Calculated properties

Y3CuSnS7 (P63), electron carriers by r²SCAN + SOC -> thermoelectric power at 900 K and a carrier density of 1e+18 cm⁻³ -687 μV/K, thermoelectric power at 900 K and a carrier density of 1e+19 cm⁻³ -489 μV/K, thermoelectric power at 900 K and a carrier density of 1e+20 cm⁻³ -292 μV/K, thermoelectric power at 900 K and a carrier density of 1e+21 cm⁻³ -104 μV/K
MAB phase manganese aluminum boride by r²SCAN -> theoretical VBM–CBM gap 0.0 eV; vs experiment: band gap = 0 eV (metallic, no gap)
Cu2SbSe4 (P-42m) by r²SCAN -> shortest Cu–Se distance 2.39 Å, shortest Sb–Se distance 2.55 Å
BaFeNiAs2 (I-4m2) by r²SCAN -> maximum ρλ over the transport axes 54.4 ×10⁻¹⁶ Ω m²
Tl2TcBr2F4 (C2/m) by r²SCAN+rVV10 -> avg. Bader vol. (Tl) 27.9 Å^3, avg. Bader vol. (Tc) 11.6 Å^3, avg. Bader vol. (Br) 31.7 Å^3, avg. Bader vol. (F) 14.7 Å^3
Y4Co3Ga16 (P4/mmm) by r²SCAN -> resistivity at 300 K with current parallel to a 19 μΩ cm, resistivity ρ_c at T = 300 K 85 μΩ cm
AgInSeS (Cc), In-on-Ag antisite defect, in the growth that favours it most by r²SCAN+rVV10 with HSE06 band edges (remark: further charges may be stable) -> formation energy E_f of the defect with charge +2 for a Fermi level at the top of the valence band -0.57 eV, formation energy E_f of the defect with charge +1 for a Fermi level at the top of the valence band 0.59 eV, formation energy E_f of the defect with charge 0 for a Fermi level at the top of the valence band 1.80 eV
film of β-BeO2H2 (001) on tetragonal TeO2 (101) by r²SCAN+rVV10 -> interfacial work of separation 0.70 J m⁻², shortest interfacial contact distance 1.65 Å, interfacial dipole 0.33 eV
Na3PrTb2Te6 (C2/m) by r²SCAN+rVV10 -> hole effective mass along the a axis 0.41 mₑ, m*_h,b 0.41 mₑ, hole effective mass perpendicular to the ab plane 2.0 mₑ
C17H10N5O8Se4 (P-1) by rVV10 -> average volume per atom 12 A^3/atom
Na3BiPu2S6 (C2/m) by r²SCAN shifted to the HSE06 gap -> refractive index at 589 nm normal to the ab plane 2.22, principal refractive index at 589 nm (29° from b) 2.44, refractive index at 589 nm for light polarized at 29° to a 2.46
ScGaAlN3 (P3m1), +1% uniaxial strain along [1-100] by r²SCAN -> E_strained − E_unstrained 1.100 meV/atom, axial stress under uniaxial loading (tensile positive) 3.704 GPa
monoclinic hafnium oxide (P21/c), La-on-Hf substitution neighboring a Sc-on-Hf substitution by HSE06 (remark: the host may rearrange around La_Hf–Sc_Hf(+1); a lower state of La_Hf–Sc_Hf(+1) may be missing; shallow levels aren't counted) -> maximum stable charge 1 e
Ba2NiFe10Sn2O22 (P-3m1), at 300 K by r²SCAN+U -> phonon thermal conductivity (κ_ph) 4.3 W/m·K, phonon thermal conductivity of the isotopically pure crystal 4.4 W/m·K, phonon thermal conductivity κ_ph in grains of size 100 nm 3.0 W/m·K, thermal diffusivity of the lattice 1.6 mm²/s, constant-volume volumetric heat capacity ρc_v 2.73 MJ/(m³ K), mode-heat-capacity-weighted average anharmonic linewidth as a percentage of frequency 1.8
AgSnAsS4 (Imma) by r²SCAN -> 4d-projected electron count per Ag site in the occupied bands 9.8, mean energy of the filled silver 4d states measured from the valence band edge -3.31 eV, 5s-projected electron count per Sn site in the occupied bands 1.2, mean energy of the filled tin 5s states measured from the valence band edge -8.42 eV, 5p-projected electron count per Sn site in the occupied bands 1.9, 4s-projected electron count per As site in the occupied bands 2.0
TeS (P1), at 1 GPa by r²SCAN (remark: doubtful: it relaxed to a cell whose proportions differ from the given one's by over 8%) -> theoretical VBM–CBM gap 1.1 eV
film of tetragonal Sn (110) on hexagonal YGa2 (11-20), fit 3 by r²SCAN+rVV10 -> interfacial work of separation 1.76 J m⁻², shortest interfacial contact distance 2.68 Å, CPD 0.239 eV
NiCo2F6 (P42/mnm), at 600 K by r²SCAN+U -> phonon thermal conductivity (κ_ph) 5.1 W/m·K, phonon thermal conductivity of the isotopically pure crystal 5.1 W/m·K, phonon thermal conductivity κ_ph in grains of size 100 nm 4.3 W/m·K, thermal diffusivity of the lattice 1.5 mm²/s, constant-volume volumetric heat capacity ρc_v 3.45 MJ/(m³ K), mode-heat-capacity-weighted average anharmonic linewidth as a percentage of frequency 4.9
Co4Rh (I4/m) by SevenNet-l3i5 (machine-learned potential) -> average volume per atom 11 A^3/atom
MgHgSeS (R3m) by r²SCAN+rVV10 -> electric field gradient V_zz at S 5.07 ×10²¹ V/m², EFG asymmetry (S) 0.00, magnitude of the S quadrupole coupling constant 8.50 MHz, highest ν_NQR(S) 4.25 MHz
Ca3Ag3AsP2 (P-62m) by r²SCAN -> imaginary part of the interband dielectric function at 0.5 eV 2.1, imaginary part of the interband dielectric function at 0.75 eV 1.6, imaginary part of the interband dielectric function at 1 eV 2.0, imaginary part of the interband dielectric function at 1.25 eV 2.6, imaginary part of the interband dielectric function at 1.5 eV 4.9, imaginary part of the interband dielectric function at 2 eV 5.5
ruthenium sesquisilicide (Pbcn), p-type conduction by r²SCAN + SOC (remark: The undoped crystal's own electrons and holes change the coefficient by 10 μV/K or more up to 10¹⁸ per cm³ at 900 K, and the second set's often at heavier doping and lower temperature too. Those values hang on the gap, and on giving electrons and holes the same relaxation time. HSE06 gives these bands a gap of 1.08 eV) -> peak relaxation-time-normalized power factor at 300 K 2.6 ×10¹⁰ W/(m K² s), peak relaxation-time-normalized power factor at 600 K 6.7 ×10¹⁰ W/(m K² s), peak relaxation-time-normalized power factor at 900 K 11 ×10¹⁰ W/(m K² s)
Cd3Hg3Zn2Se8 (Cmm2), neutral Se vacancy (next to 3 Hg and 1 Zn), 32-atom cell by HISS+SOC -> theoretical largest eigenvalue gap in the neighborhood of the Fermi level 1.452 eV, theoretical HOMO-LUMO gap 1.452 eV
Fe2CoPt3 (Cmmm) by r²SCAN -> magnetic moment 1.6 Bohr magnetons per atom